First-principles data

Pd₂CuAl [P4/mmm], in the unit cell of Pd₂CuIn
functional: vdW-DF-C09
near-Fermi-level density of states (DOS, window half-width ≈ 0.2 eV): 0.214 states/eV per atom
⟨vF⟩: 5.488 10⁵ m/s

yttrium diselenide (YSe₂) [C2/m], in the unit cell of ScSe₂
functional: DFT-r2SCAN
near-Fermi-level density of states (DOS, window half-width ≈ 0.2 eV): 0.149 states/eV per atom

In2AlNAs2 [P3m1]
functional: DFT-HSE06
near-Fermi-level density of states (DOS, window half-width ≈ 0.2 eV): 0.077 states/eV per atom
G_VRH: 34.26 GPa
VRH Young's modulus: 89.70 GPa
C11: 124.8 GPa
C12: 56.01 GPa
C13: 46.29 GPa

WCoNi₆ [P4/mmm]
functional: DFT-PBEsol
near-Fermi-level density of states (DOS, window half-width ≈ 0.2 eV): 1.324 states/eV per atom
spin polarization ratio near the Fermi energy: -68.36 %
highest spin moment of any atom: 1.778 Bohr magnetons

Ga₂AlF₆ [C2/m]
functional: DFT-HSE06
near-Fermi-level density of states (DOS, window half-width ≈ 0.2 eV): 0.044 states/eV per atom

ZrNi₂Sn(101̄0) surface [P6₃/mmc], t_film = 11.0 Å
functional: r²SCAN+rVV10
near-Fermi-level density of states (DOS, window half-width ≈ 0.2 eV): 0.747 states/eV per atom

VNb₅Sn₂ [P4̄m2]
functional: TM
near-Fermi-level density of states (DOS, window half-width ≈ 0.2 eV): 1.492 states/eV per atom

WAg [Cmme], (100) surface, 9.4 Å film
functional: DFT (LDA)
near-Fermi-level density of states (DOS, window half-width ≈ 0.2 eV): 0.596 states/eV per atom

Mn2AlZn [P4/mmm]
functional: LAK
near-Fermi-level density of states (DOS, window half-width ≈ 0.2 eV): 0.485 states/eV per atom
⟨vF⟩: 5.616 10⁵ m/s
spin polarization ratio near the Fermi energy: -42.99 %
highest spin moment of any atom: 3.873 Bohr magnetons

InGaAs₂ [R3̄m], (112̄0) in-plane biaxial strain of +1.5%
functional: DFT-HSE06
near-Fermi-level density of states (DOS, window half-width ≈ 0.2 eV): 0.459 states/eV per atom
⟨vF⟩: 8.484 10⁵ m/s

WZnAl₂ [I4/mmm]
functional: DFT-r2SCAN
near-Fermi-level density of states (DOS, window half-width ≈ 0.2 eV): 0.065 states/eV per atom

HfZr₄Zn₃ [P4/mmm]
functional: DFT-HSE06
near-Fermi-level density of states (DOS, window half-width ≈ 0.2 eV): 0.518 states/eV per atom

fcc iridium [Fm3̄m], shear strain of +4.5% between the [110] and [001] directions
functional: DFT-HSE06
near-Fermi-level density of states (DOS, window half-width ≈ 0.2 eV): 0.669 states/eV per atom
⟨vF⟩: 10.23 10⁵ m/s

AuSO4 [I-4]
functional: DFT-HSE06
near-Fermi-level density of states (DOS, window half-width ≈ 0.2 eV): 0.574 states/eV per atom

CoCuAuNi2 [P4mm], -0.8% biaxial strain in the (001) plane
functional: DFT-r2SCAN
near-Fermi-level density of states (DOS, window half-width ≈ 0.2 eV): 0.859 states/eV per atom
spin polarization ratio near the Fermi energy: -62.73 %
highest spin moment of any atom: 2.079 Bohr magnetons
E_strain: 0.525 meV atom⁻¹
half-trace of the in-plane stress tensor (compression negative): -0.713 GPa

BaBi₂ [C2/m]
functional: DFT-HSE06
remark: doubtful
near-Fermi-level density of states (DOS, window half-width ≈ 0.2 eV): 0.396 states/eV per atom

L12 FeCu₃
functional: DFT-PBEsol
remark: not the ground state
near-Fermi-level density of states (DOS, window half-width ≈ 0.2 eV): 1.606 states/eV per atom
⟨vF⟩: 1.497 10⁵ m/s
spin polarization ratio near the Fermi energy: -86.10 %
G_VRH: 36.57 GPa
VRH Young's modulus: 102.1 GPa
C11: 180.1 GPa

URhAl [P6̄2m], uniaxial strain ε = +0.75% along [0001]
functional: optB88-vdW
near-Fermi-level density of states (DOS, window half-width ≈ 0.2 eV): 1.583 states/eV per atom
spin polarization ratio near the Fermi energy: 48.49 %
highest spin moment of any atom: 1.791 Bohr magnetons
experiment: unstrained URhAl (ZrNiAl type, P-62m): ordered moment 0.94 μB (for U, polarized neutron diffraction)

UPd₂Al₃ [P6/mmm]
functional: PBEsol+SOC
remark: not the ground state
near-Fermi-level density of states (DOS, window half-width ≈ 0.2 eV): 1.230 states/eV per atom
highest spin moment of any atom: 1.575 Bohr magnetons
largest absolute orbital contribution to an atom's magnetic moment: 2.420 Bohr magnetons
experiment: ordered moment 0.85 μB (hexagonal, for U)

In₃Ga [Pm3̄m]
functional: DFT (LDA)
near-Fermi-level density of states (DOS, window half-width ≈ 0.2 eV): 0.471 states/eV per atom
⟨vF⟩: 11.41 10⁵ m/s

Y₂PtPd₃ [R3̄m]
functional: DFT-r2SCAN
near-Fermi-level density of states (DOS, window half-width ≈ 0.2 eV): 0.473 states/eV per atom

TaWS4 [P-6m2]
functional: BEEF-vdW
near-Fermi-level density of states (DOS, window half-width ≈ 0.2 eV): 0.417 states/eV per atom

TiRh₇ [Fm3̄m], (110) in-plane biaxial strain of +2%
functional: r²SCAN+SOC
remark: doubtful: the k-mesh, or the interpolation on it, may be too coarse
near-Fermi-level density of states (DOS, window half-width ≈ 0.2 eV): 0.907 states/eV per atom

YbPb3 [Pm-3m], (111) surface, 11.1 Å film
functional: DFT-r2SCAN
remark: doubtful
near-Fermi-level density of states (DOS, window half-width ≈ 0.2 eV): 0.607 states/eV per atom

Mg₄PdZn₂ [R3̄m]
functional: DFT-HSE06
near-Fermi-level density of states (DOS, window half-width ≈ 0.2 eV): 0.272 states/eV per atom

V₃B₂(101) surface [P4/mbm], t_film = 7.9 Å
functional: DFT-HSE06
near-Fermi-level density of states (DOS, window half-width ≈ 0.2 eV): 0.325 states/eV per atom

CuAuSn [I4/mmm], (001) in-plane biaxial strain of +2%
functional: DFT-r2SCAN
near-Fermi-level density of states (DOS, window half-width ≈ 0.2 eV): 0.301 states/eV per atom
half-trace of the in-plane stress tensor (compression negative): 1.913 GPa

NiAg₈ [I4/mmm]
functional: SOGGA
near-Fermi-level density of states (DOS, window half-width ≈ 0.2 eV): 0.333 states/eV per atom

KBiSe₂ [P4/mbm], in the unit cell of KAuSe₂
functional: MS1
near-Fermi-level density of states (DOS, window half-width ≈ 0.2 eV): 0.629 states/eV per atom

Mn₅CuGe₂ [Amm2]
functional: DFT-r2SCAN
near-Fermi-level density of states (DOS, window half-width ≈ 0.2 eV): 0.705 states/eV per atom
spin polarization ratio near the Fermi energy: -42.58 %
highest spin moment of any atom: 3.777 Bohr magnetons

kotulskite (palladium monotelluride), shear strain of +1.12% between the [0001] and [11̄00] directions
functional: mBEEF
near-Fermi-level density of states (DOS, window half-width ≈ 0.2 eV): 0.500 states/eV per atom
⟨vF⟩: 6.062 10⁵ m/s

TaWVC₃ [R3]
functional: DFT (LDA)
near-Fermi-level density of states (DOS, window half-width ≈ 0.2 eV): 0.750 states/eV per atom